Calculated properties

HSE06 hybrid DFT run on Ti2Pt2Au2InAl (P-4m2) finished: formation energy = -0.7 eV/atom
r2SCAN meta-GGA run on ordered Mg0.75Hg0.25S (Pmn2_1) finished: spontaneous polarisation = 55.0 μC/cm², switching barrier upper bound = 73.2 meV/atom, polar well depth upper bound = 73.2 meV/atom, ideal switching field upper bound = 25.4 MV/cm, non-polar reference's energy above the crystal = 73.2 meV/atom
DFT (PBEsol) run on aluminum antimonide (F-43m) finished: Poisson's ratio (Hill average) = 0.273, longitudinal speed of sound in a polycrystal = 4.680 km/s, transverse speed of sound in a polycrystal = 2.614 km/s, elastic Debye temperature = 280.9 K; vs measured: Poisson's ratio = 0.268 (isotropic average of measured elastic constants), longitudinal speed of sound = 4.91 km/s, transverse speed of sound = 2.84 km/s, Debye temperature = 295.4 K (zincblende, from elastic constants, referred to 0 K)
HSE06 hybrid DFT run on FrAuCl4 (C2/c) finished: calculated band gap = 3.0 eV
r2SCAN+rVV10 run on AgCuInGaTe4 (I-4), T/K = 300 finished: lattice thermal conductivity (a) = 3.7 W/(m K), lattice thermal conductivity (b) = 3.7 W/(m K), lattice thermal conductivity (c) = 3.3 W/(m K)
r2SCAN+U run on Ni2CrTi3(PO4)6 (R3), T/K = 600 finished: lattice thermal conductivity = 2.3 W/(m K), isotopically pure lattice thermal conductivity = 2.3 W/(m K), lattice thermal conductivity in 100 nm grains = 2.0 W/(m K), lattice thermal diffusivity = 0.76 mm²/s, isochoric heat capacity = 2.99 MJ/(m³ K), heat capacity weighted anharmonic linewidth percent of frequency = 4.7
r2SCAN with spin–orbit coupling run on delafossite AgRhO2, conduction-band electrons (remark: The undoped crystal's own electrons and holes change the coefficient by 10 μV/K or more up to 10¹⁹ per cm³ at 900 K, and the second set's often at heavier doping and lower temperature too. Those values hang on the gap, and on giving electrons and holes the same relaxation time. r2SCAN usually makes a gap too narrow. HSE06 gives these bands a gap of 2.12 eV) finished: Seebeck coefficient at 300 K (doping 1e+18 per cm³) = -559 μV/K, Seebeck coefficient at 300 K (doping 1e+19 per cm³) = -362 μV/K, Seebeck coefficient at 300 K (doping 1e+20 per cm³) = -176 μV/K, Seebeck coefficient at 300 K (doping 1e+21 per cm³) = -52 μV/K
HSE06 hybrid DFT run on yttrium calcium oxyborate (Cm) finished: calculated band gap = 6.2 eV